Computed values

Crystal, Symmetry, Theory, Result, lab value
tetragonal YMg8Cu4, #139, r²SCAN, ΔE_hull 40 meV per atom; cohesive energy of the solid 2.65 eV per atom; density of states at the Fermi energy 0.49 per eV per atom; unrenormalized Sommerfeld coefficient γ_0 15.1 mJ/(mol K²); D_calc 3.73 g/cm^3, -
tetragonal MnFeRh6, #123, r²SCAN, ΔE_hull 20 meV per atom; cohesive energy of the solid 5.24 eV per atom; density of states at the Fermi energy 0.88 per eV per atom; unrenormalized Sommerfeld coefficient γ_0 16.48 mJ/(mol K²); D_calc 11.12 g/cm^3, -
LaRh3B2, P6/mmm, r²SCAN, ΔE_hull 20 meV per atom; cohesive energy of the solid 6.16 eV per atom; density of states at the Fermi energy 0.49 per eV per atom; unrenormalized Sommerfeld coefficient γ_0 6.90 mJ/(mol K²); D_calc 9.52 g/cm^3, "Sommerfeld coefficient = 11.82 mJ/(mol K²) (from the heat capacity, on a polycrystal)"
rhombohedral BiMgMn2O6, #146, r2SCAN+U, ΔE_hull 109 meV per atom; density of states at the Fermi energy 0.20 per eV per atom; unrenormalized Sommerfeld coefficient γ_0 4.8 mJ/(mol K²); D_calc 6.69 g/cm^3; formation enthalpy with spin-orbit coupling -1.905 eV per atom, -
monoclinic BaCuThS4, #11, r²SCAN, ΔE_hull 24 meV per atom; cohesive energy of the solid 5.17 eV per atom; density of states at the Fermi energy 0.10 per eV per atom; unrenormalized Sommerfeld coefficient γ_0 1.54 mJ/(mol K²); D_calc 5.65 g/cm^3; formation enthalpy with spin-orbit coupling -1.787 eV per atom, -
triclinic RbTi2Br8, #2, r2SCAN+U+rVV10, ΔE_hull 112 meV per atom; density of states at the Fermi energy 0.87 per eV per atom; unrenormalized Sommerfeld coefficient γ_0 22.5 mJ/(mol K²); D_calc 3.65 g/cm^3, -
La9In2Sn, P4/mmm, r²SCAN, ΔE_hull 2 meV per atom; cohesive energy of the solid 4.06 eV per atom; density of states at the Fermi energy 1.12 per eV per atom; unrenormalized Sommerfeld coefficient γ_0 31.7 mJ/(mol K²); D_calc 6.79 g/cm^3; formation enthalpy with spin-orbit coupling -0.444 eV per atom, -
orthorhombic Ti5C4N, #71, r²SCAN, ΔE_hull 0.0 meV per atom; cohesive energy of the solid 7.07 eV per atom; density of states at the Fermi energy 0.18 per eV per atom; unrenormalized Sommerfeld coefficient γ_0 4.3 mJ/(mol K²); D_calc 5.01 g/cm^3, -
tetragonal CrMnRh4Al2, #123, r²SCAN, ΔE_hull 9 meV per atom; cohesive energy of the solid 5.21 eV per atom; density of states at the Fermi energy 0.34 per eV per atom; unrenormalized Sommerfeld coefficient γ_0 6.48 mJ/(mol K²); D_calc 8.77 g/cm^3, -
hexagonal Mg3RhPd2In3, #189, r²SCAN, ΔE_hull 35 meV per atom; cohesive energy of the solid 3.39 eV per atom; density of states at the Fermi energy 0.37 per eV per atom; unrenormalized Sommerfeld coefficient γ_0 7.92 mJ/(mol K²); D_calc 7.32 g/cm^3, -
cubic Cs2NaCaF6, #225, r²SCAN, ΔE_hull 75 meV per atom; cohesive energy of the solid 3.98 eV per atom; density of states at the Fermi energy 1.39 per eV per atom; unrenormalized Sommerfeld coefficient γ_0 32.7 mJ/(mol K²); D_calc 4.00 g/cm^3, -
monoclinic La5Al2Sn5, #12, r²SCAN, ΔE_hull 29 meV per atom; cohesive energy of the solid 4.37 eV per atom; density of states at the Fermi energy 0.44 per eV per atom; unrenormalized Sommerfeld coefficient γ_0 12.6 mJ/(mol K²); D_calc 6.24 g/cm^3; formation enthalpy with spin-orbit coupling -0.778 eV per atom, -